Computed values

According to r²SCAN, LuNi2B2C in I4/mmm has an a-axis plasma energy of 4.9 eV and a ħω_p,c of 4.7 eV. In experiments on it, the plasma energy is 3.3 eV (in the basal plane, at room temperature, by infrared reflectance, on a single crystal) and the plasma energy is 4 eV (single crystal).

At the PBEsol + spin-orbit coupling level, AuNi2Ge4 in R-3m shows a ħΩ_p of 5.7 eV, a Fermi velocity vF (rms) of 0.75 ×10⁶ m/s, a N(EF) for both spins of 0.35 per eV per atom, an electron-phonon coupling parameter λep of 0.39, an electron–phonon transport coupling constant λtr of 0.40 and a phonon energy ħω where cumulative λtr(ω) reaches λtr/2 of 13 meV.

At the GGA-PBEsol level, CeCdTl in P63/mmc shows a spin-resolved plasma frequency ωp (each spin) of 1.5 eV, a single-spin density of states at the Fermi energy of 1.66 per eV per atom, an EPC constant λ (each spin) of 0.32 and a transport electron-phonon coupling constant for each spin channel of 0.68.

According to r²SCAN, monoclinic CoGe has a ħΩ_p of 4.4 eV, a Fermi velocity vF (rms) of 0.46 ×10⁶ m/s, a logarithmic average phonon frequency ω_log of 18 meV, an Allen–Dynes root-mean-square phonon frequency ω2 of 21 meV, an EPC constant λ × second moment of the phonon energy ⟨ω²⟩ of 130 meV² and a phonon energy at 50% of the integrated e-ph coupling strength λ of 19 meV.

According to r²SCAN, C14 Mg2Lu in P63/mmc has a ħΩ_p of 4.0 eV, a Fermi velocity vF (rms) of 0.43 ×10⁶ m/s, a logarithmic average phonon frequency ω_log of 12 meV, an Allen–Dynes root-mean-square phonon frequency ω2 of 17 meV, an EPC constant λ × second moment of the phonon energy ⟨ω²⟩ of 93 meV² and a phonon energy at 50% of the integrated e-ph coupling strength λ of 9.0 meV.

At the r²SCAN level, InNiTh in P-62m shows a ħΩ_p of 2.9 eV, a Fermi velocity vF (rms) of 0.35 ×10⁶ m/s, a N(EF) for both spins of 0.56 per eV per atom, an electron-phonon coupling parameter λep of 0.42, an electron–phonon transport coupling constant λtr of 0.42 and a phonon energy ħω where cumulative λtr(ω) reaches λtr/2 of 10 meV.

At the PBEsol + spin-orbit coupling level, Sn2PdRhBa in P4/nmm shows a ħΩ_p of 3.8 eV, a Fermi velocity vF (rms) of 0.53 ×10⁶ m/s, a logarithmic average phonon frequency ω_log of 9.5 meV, an Allen–Dynes root-mean-square phonon frequency ω2 of 12 meV, an EPC constant λ × second moment of the phonon energy ⟨ω²⟩ of 49 meV² and a phonon energy at 50% of the integrated e-ph coupling strength λ of 9.4 meV.

According to r²SCAN, Ni2YP2 in I4/mmm has a ħΩ_p of 4.2 eV, a Fermi velocity vF (rms) of 0.54 ×10⁶ m/s, a logarithmic average phonon frequency ω_log of 22 meV, an Allen–Dynes root-mean-square phonon frequency ω2 of 27 meV, an EPC constant λ × second moment of the phonon energy ⟨ω²⟩ of 200 meV² and a phonon energy at 50% of the integrated e-ph coupling strength λ of 19 meV.

According to r²SCAN, Zn5La in P6/mmm has a ħΩ_p of 4.3 eV, a Fermi velocity vF (rms) of 0.60 ×10⁶ m/s, a logarithmic average phonon frequency ω_log of 10 meV, an Allen–Dynes root-mean-square phonon frequency ω2 of 13 meV, an EPC constant λ × second moment of the phonon energy ⟨ω²⟩ of 88 meV² and a phonon energy at 50% of the integrated e-ph coupling strength λ of 11 meV.

According to r²SCAN, Ta2Te3 in C2/m has a ħΩ_p of 1.6 eV, a Fermi velocity vF (rms) of 0.29 ×10⁶ m/s, a N(EF) for both spins of 0.33 per eV per atom, an electron-phonon coupling parameter λep of 0.49, an electron–phonon transport coupling constant λtr of 0.48 and a phonon energy ħω where cumulative λtr(ω) reaches λtr/2 of 8.9 meV.

At the GGA-PBEsol level, ZnEu in Pm-3m shows a spin-resolved plasma frequency ωp (each spin) of 2.5 eV, a single-spin density of states at the Fermi energy of 0.45 per eV per atom, an EPC constant λ (each spin) of 0.23 and a transport electron-phonon coupling constant for each spin channel of 0.26.

At the r²SCAN level, Zn3Ho in Pnma shows an a-axis plasma energy of 3.8 eV, a ħω_p,b of 4.3 eV and a ħω_p,c of 3.2 eV.

According to r²SCAN, orthorhombic CuS has an a-axis plasma energy of 4.1 eV, a ħω_p,b of 4.1 eV and a ħω_p,c of 1.4 eV. Measurements on CuS (P63/mmc) find a plasma energy of 4.02 eV (nanostructure, Drude fit) and a plasma energy of 4.5 eV (nanostructure, Drude fit).

At the r²SCAN level, CaRh2Ge2 in I4/mmm shows a ħΩ_p of 4.3 eV, a Fermi velocity vF (rms) of 0.70 ×10⁶ m/s, a N(EF) for both spins of 0.27 per eV per atom, an electron-phonon coupling parameter λep of 0.21, an electron–phonon transport coupling constant λtr of 0.22 and a phonon energy ħω where cumulative λtr(ω) reaches λtr/2 of 17 meV.

At the PBEsol + spin-orbit coupling level, Ni2SbTe2 in P63/mmc shows a ħΩ_p of 3.9 eV, a Fermi velocity vF (rms) of 0.51 ×10⁶ m/s, a N(EF) for both spins of 0.44 per eV per atom, an electron-phonon coupling parameter λep of 0.27, an electron–phonon transport coupling constant λtr of 0.27 and a phonon energy ħω where cumulative λtr(ω) reaches λtr/2 of 13 meV.

At the r²SCAN level, GaCaGe in P63/mmc shows a ħΩ_p of 2.2 eV, a Fermi velocity vF (rms) of 0.41 ×10⁶ m/s, a N(EF) for both spins of 0.26 per eV per atom, an electron-phonon coupling parameter λep of 0.84, an electron–phonon transport coupling constant λtr of 0.62 and a phonon energy ħω where cumulative λtr(ω) reaches λtr/2 of 7.2 meV.

At the r²SCAN level, Pt5Ba in P6/mmm shows a ħΩ_p of 4.4 eV, a Fermi velocity vF (rms) of 0.53 ×10⁶ m/s, a N(EF) for both spins of 0.51 per eV per atom, an electron-phonon coupling parameter λep of 0.31, an electron–phonon transport coupling constant λtr of 0.35 and a phonon energy ħω where cumulative λtr(ω) reaches λtr/2 of 10 meV.

At the GGA-PBEsol level, MnSr3N3 in P63/m shows a majority-spin plasma energy of 1.4 eV, a N(EF) for majority spin of 0.68 per eV per atom, a majority-spin electron–phonon coupling constant λ of 1.30, a transport e-ph coupling strength of majority-spin electrons of 1.41, a minority-spin plasma energy of 0.80 eV and a Fermi-level DOS of minority-spin electrons of 0.08 per eV per atom.

At the r²SCAN level, TiMo4 in R-3m shows an a-axis plasma energy of 6.1 eV and a ħω_p,c of 4.9 eV.

According to PBEsol + spin-orbit coupling, L12 LaSn3 in Pm-3m has a ħΩ_p of 6.6 eV, a Fermi velocity vF (rms) of 0.82 ×10⁶ m/s, a N(EF) for both spins of 0.66 per eV per atom, an electron-phonon coupling parameter λep of 0.78, an electron–phonon transport coupling constant λtr of 0.78 and a phonon energy ħω where cumulative λtr(ω) reaches λtr/2 of 8.5 meV. In experiments on LaSn3 (Pm-3m), the electron–phonon coupling constant is 0.8 (by McMillan's formula, experimental value quoted from Toxen et al.).

At the r²SCAN level, Zn4ZrSc5 in P4/mmm shows a ħΩ_p of 3.4 eV, a Fermi velocity vF (rms) of 0.33 ×10⁶ m/s, a logarithmic average phonon frequency ω_log of 14 meV, an Allen–Dynes root-mean-square phonon frequency ω2 of 18 meV, an EPC constant λ × second moment of the phonon energy ⟨ω²⟩ of 160 meV² and a phonon energy at 50% of the integrated e-ph coupling strength λ of 14 meV.

At the r²SCAN level, ZnPd5Se in P4/mmm shows a ħΩ_p of 3.0 eV, a Fermi velocity vF (rms) of 0.48 ×10⁶ m/s, a N(EF) for both spins of 0.23 per eV per atom, an electron-phonon coupling parameter λep of 0.20, an electron–phonon transport coupling constant λtr of 0.22 and a phonon energy ħω where cumulative λtr(ω) reaches λtr/2 of 9.3 meV.

According to r²SCAN, Rh3LaB2 in P6/mmm has a ħΩ_p of 5.2 eV, a Fermi velocity vF (rms) of 0.53 ×10⁶ m/s, a N(EF) for both spins of 0.49 per eV per atom, an electron-phonon coupling parameter λep of 0.83, an electron–phonon transport coupling constant λtr of 0.88 and a phonon energy ħω where cumulative λtr(ω) reaches λtr/2 of 11 meV. As measured, Rh3LaB2 (P6/mmm) has an electron–phonon coupling constant of 0.43 (hexagonal kagome-layered structure, by McMillan's formula, heat capacity with McMillan formula).

According to r²SCAN, TiGeSi in Cmcm has an a-axis plasma energy of 3.3 eV, a ħω_p,b of 2.0 eV and a ħω_p,c of 3.6 eV.

At the r²SCAN level, CaPd2Ge2 in I4/mmm shows a ħΩ_p of 5.5 eV, a Fermi velocity vF (rms) of 0.66 ×10⁶ m/s, a N(EF) for both spins of 0.50 per eV per atom, an electron-phonon coupling parameter λep of 0.60, an electron–phonon transport coupling constant λtr of 0.64 and a phonon energy ħω where cumulative λtr(ω) reaches λtr/2 of 9.1 meV. In experiments on it, the electron–phonon coupling constant is 0.51 (by McMillan's formula, inverted McMillan formula from Tc and the Debye temperature).

At the PBEsol + spin-orbit coupling level, Ga2NiHf6 in P-62m shows a ħΩ_p of 3.8 eV, a Fermi velocity vF (rms) of 0.34 ×10⁶ m/s, a logarithmic average phonon frequency ω_log of 8.9 meV, an Allen–Dynes root-mean-square phonon frequency ω2 of 12 meV, an EPC constant λ × second moment of the phonon energy ⟨ω²⟩ of 100 meV² and a phonon energy at 50% of the integrated e-ph coupling strength λ of 8.5 meV.

According to PBEsol + spin-orbit coupling, NiAs-type SnIr in P63/mmc has a ħΩ_p of 5.9 eV, a Fermi velocity vF (rms) of 0.76 ×10⁶ m/s, a N(EF) for both spins of 0.44 per eV per atom, an electron-phonon coupling parameter λep of 0.38, an electron–phonon transport coupling constant λtr of 0.38 and a phonon energy ħω where cumulative λtr(ω) reaches λtr/2 of 9.0 meV.

At the r²SCAN level, V3B4 in Immm shows an a-axis plasma energy of 5.3 eV, a ħω_p,b of 4.8 eV and a ħω_p,c of 4.9 eV.

According to r²SCAN, Sn4Ni3 in C2/m has a ħΩ_p of 4.9 eV, a Fermi velocity vF (rms) of 0.66 ×10⁶ m/s, a N(EF) for both spins of 0.38 per eV per atom, an electron-phonon coupling parameter λep of 0.26, an electron–phonon transport coupling constant λtr of 0.27 and a phonon energy ħω where cumulative λtr(ω) reaches λtr/2 of 15 meV.

According to r²SCAN, YRh4B4 in P42/nmc has a ħΩ_p of 3.8 eV, a Fermi velocity vF (rms) of 0.36 ×10⁶ m/s, a logarithmic average phonon frequency ω_log of 19 meV, an Allen–Dynes root-mean-square phonon frequency ω2 of 29 meV, an EPC constant λ × second moment of the phonon energy ⟨ω²⟩ of 850 meV² and a phonon energy at 50% of the integrated e-ph coupling strength λ of 15 meV.

According to GGA-PBEsol, VHoB4 in Pbam has a ħΩ_p of 1.8 eV, a Fermi velocity vF (rms) of 0.27 ×10⁶ m/s, a logarithmic average phonon frequency ω_log of 41 meV, an Allen–Dynes root-mean-square phonon frequency ω2 of 54 meV, an EPC constant λ × second moment of the phonon energy ⟨ω²⟩ of 400 meV² and a phonon energy at 50% of the integrated e-ph coupling strength λ of 44 meV.

At the r²SCAN level, Rh2Th in P63/mmc shows a ħΩ_p of 2.5 eV, a Fermi velocity vF (rms) of 0.42 ×10⁶ m/s, a N(EF) for both spins of 0.25 per eV per atom, an electron-phonon coupling parameter λep of 0.26, an electron–phonon transport coupling constant λtr of 0.29 and a phonon energy ħω where cumulative λtr(ω) reaches λtr/2 of 9.0 meV.